RhSi (110) on Ru (0001); r2SCAN+rVV10; interface separation energy 3.97 J/m^2; closest atomic contact across the interface 2.30 Å; contact potential difference Φ(film) − Φ(substrate) 0.00535 eV
chalcopyrite cadmium tin arsenide in I4̄2d, #122; HSEsol; effective isotropic shear modulus μ 28.0 GPa; isotropic modulus of elasticity E 72.6 GPa; ν_iso 0.298; elastic stiffness constant C11 84.5 GPa; elastic stiffness constant C12 47.6 GPa; elastic stiffness constant C13 48.1 GPa; vs experiment: Young's modulus = 75.3 GPa
tetragonal BaCuSeF in P4/nmm, #129; DFT (r2SCAN); static εr 13
tetragonal Mg₉ZnGa₂ in P4/mmm, #123; DFT (r2SCAN); mean Mg Bader volume 10.1 Å³; mean Zn Bader volume 40.5 Å³; mean Ga Bader volume 50.4 Å³
trigonal TaNb₆MoC₄ in P3m1, #156, neutral V_C center (site 2 of 4), 48-atom cell; HSE12s; near-Fermi-level density of states (DOS, window half-width ≈ 0.4 eV) 0.362 states/eV per atom
trigonal HfZrCSb in P3̄m1, #164; DFT (r2SCAN); average partial charge on hafnium by Bader partitioning 1.70 e; average partial charge on zirconium by Bader partitioning 1.64 e; average partial charge on carbon by Bader partitioning -2.24 e; average partial charge on antimony by Bader partitioning -1.10 e
IrPS in P213, N on S's site; hybrid DFT (HSE06); ε(0/-1) − Ev 0.60 eV; Ec − ε(0/-1) 2.11 eV
monoclinic In₃AsSe₃ in Cm, #8, n-type conduction; r2SCAN+SOC (remark: The undoped crystal's own electrons and holes change the coefficient by 10 μV/K or more up to 10¹⁸ per cm³ at 600 K and up to 10¹⁸ at 900 K, and the second set's often at heavier doping and lower temperature too. Those values hang on the gap, and on giving electrons and holes the same relaxation time. r2SCAN usually makes a gap too narrow. HSE06 gives these bands a gap of 0.91 eV); Seebeck coefficient at 900 K and a carrier concentration of 1e+18 cm⁻³ -207 μV/K; Seebeck coefficient at 900 K and a carrier concentration of 1e+19 cm⁻³ -176 μV/K; Seebeck coefficient at 900 K and a carrier concentration of 1e+20 cm⁻³ -69 μV/K
RbCuTe in C2/m; r2SCAN+rVV10; volume 31 Å3/atom
Sc2NbZn6 in P6/mmm; DFT (r2SCAN); hyperbolic spectral bandwidth Δ(ħω) 0.00 eV; average interband dielectric loss factor ε″ over the 800–2500 nm band 33
Magnéli phase Ti₆O₁₁; r2SCAN+U; elastic shear modulus 93.8 GPa; E 243 GPa; Poisson's ratio σ 0.30; crystal density 4.25 g/cm3; hydrostatic bulk modulus 197 GPa; universal anisotropy index A^U 0.32
trigonal Ge₃S₂Te₄ in P3m1, #156, at 2 GPa; hybrid DFT (HSE06); calculated energy gap 0.0 eV
orthorhombic lanthanum cobaltite (LaCoO₃) in Pnma, #62; PET-OMat-S (machine-learned potential); volume 12 Å3/atom; vs experiment: LaCoO3 (Pm-3m): volume = 11.15 Å³/atom (diffraction)
Co2PtNi in Pmmm; PBEsol+SOC; magnetic moment 1.1 μ_B/atom
monoclinic Ba₂HfS₄ in P2₁/m, #11; r2SCAN+rVV10; E_above_hull 100 meV/atom; cohesive energy per atom 5.51 eV/atom; crystal density 4.64 g/cm3; formation energy per atom including spin-orbit coupling -2.161 eV/atom
Rb2CrAgH6 in P-3m1; DFT (r2SCAN); electron DOS mass mde 4.6 mₑ; Nc at 300 K 2.5e+20 per cm³; gap to the next-higher conduction band in the same spin channel 0.99 eV; valence-band hole effective mass 2.6 mₑ; hole density-of-states effective mass 3.9 mₑ; NV (300 K) 2e+20 per cm³
orthorhombic Y₃ScO₆ in Cmc2₁, #36, hole transport; HSE06+SOC; Seebeck coefficient at 900 K and a carrier concentration of 1e+18 cm⁻³ 791 μV/K; Seebeck coefficient at 900 K and a carrier concentration of 1e+19 cm⁻³ 593 μV/K; Seebeck coefficient at 900 K and a carrier concentration of 1e+20 cm⁻³ 395 μV/K; Seebeck coefficient at 900 K and a carrier concentration of 1e+21 cm⁻³ 205 μV/K
orthorhombic BaAg₄Ge in Cmcm, #63; DFT (r2SCAN); volume 24 Å3/atom
CaIrF6 in C2/m; r2SCAN+rVV10; TCW -1.7 K
MgCu2Zn4 in I4/mmm; DFT (r2SCAN); interband part of Im ε(ω) at a photon energy of 3 eV 13; interband part of Im ε(ω) at a photon energy of 5 eV 4.2
Fe2TiSi in Fm-3m, In on Si's site, in the growth that favours it most; r2SCAN with HSE06 band edges; formation energy at the VBM for charge state 0 2.58 eV; formation energy at the VBM for charge state -1 2.58 eV
tetragonal Y₂VPt₃Si₄ in P4̄m2, #115; DFT (r2SCAN); principal EFG component Vzz at the Y site 2.42 ×10²¹ V/m²; EFG asymmetry parameter η at the Y site 0.59; EFG asymmetry parameter η at the V site 0.00; size of the V NMR quadrupolar coupling CQ 0.509 MHz; highest V NQR frequency 0.109 MHz
TiN (100) on Y₂Si₂O₇ (010); r2SCAN+rVV10; closest atomic contact across the interface 2.26 Å; interface dipole barrier 0.76 eV
tetragonal Rh₄InSn₆ in I4̄2m, #121; DFT (r2SCAN); bulk modulus B 114 GPa
MoZn2 in Cmcm; PBEsol+DMFT; highest long-lived on-site d-electron moment in the paramagnetic (PM) phase 0.132 μ_B; largest instantaneous d-shell magnetic moment 1.767 μ_B; quasiparticle mass enhancement 1.131
cubic ZrNi₄Sb in F4̄3m, #216; DFT (r2SCAN); magnetic moment 0.2 μ_B/atom
Ti₅Se₄ (110) on BiOI (001); r2SCAN+rVV10; closest atomic contact across the interface 3.28 Å
Cd3O2S in Cc; HSE06+SOC; 600 K intrinsic carrier concentration 4.8e+14 per cm³; 900 K intrinsic carrier concentration 4.2e+16 per cm³
monoclinic C₆H₂Br₂Cl₃NO in P2₁/c, #14; r2SCAN+rVV10; E_above_hull 228 meV/atom; cohesive energy per atom 4.48 eV/atom; crystal density 2.42 g/cm3
alpha-Zn3P2 in P42/nmc, -1% biaxial strain in the (001) plane; DFT-PBEsol (remark: doubtful: the gap is so narrow that the bands may be inverted); hole effective mass (harmonic mean over directions) 0.202 mₑ
orthorhombic magnesium germanium nitride; r2SCAN+rVV10; κL along the highest-κ direction at 300 K (r2SCAN, BTE) 68.73 W/(m·K)
tetragonal TiCuSiAs in P4/nmm, #129; DFT (r2SCAN) (remark: metallic, and in good metals electrons carry most of the heat); B/G 1.70; longitudinal sound velocity 6.19 km/s; speed of sound (transverse waves) 3.55 km/s; mean sound velocity vm 3.95 km/s; Debye temperature 481 K; minimal lattice thermal conductivity (k_min) 1.2 W/(m·K)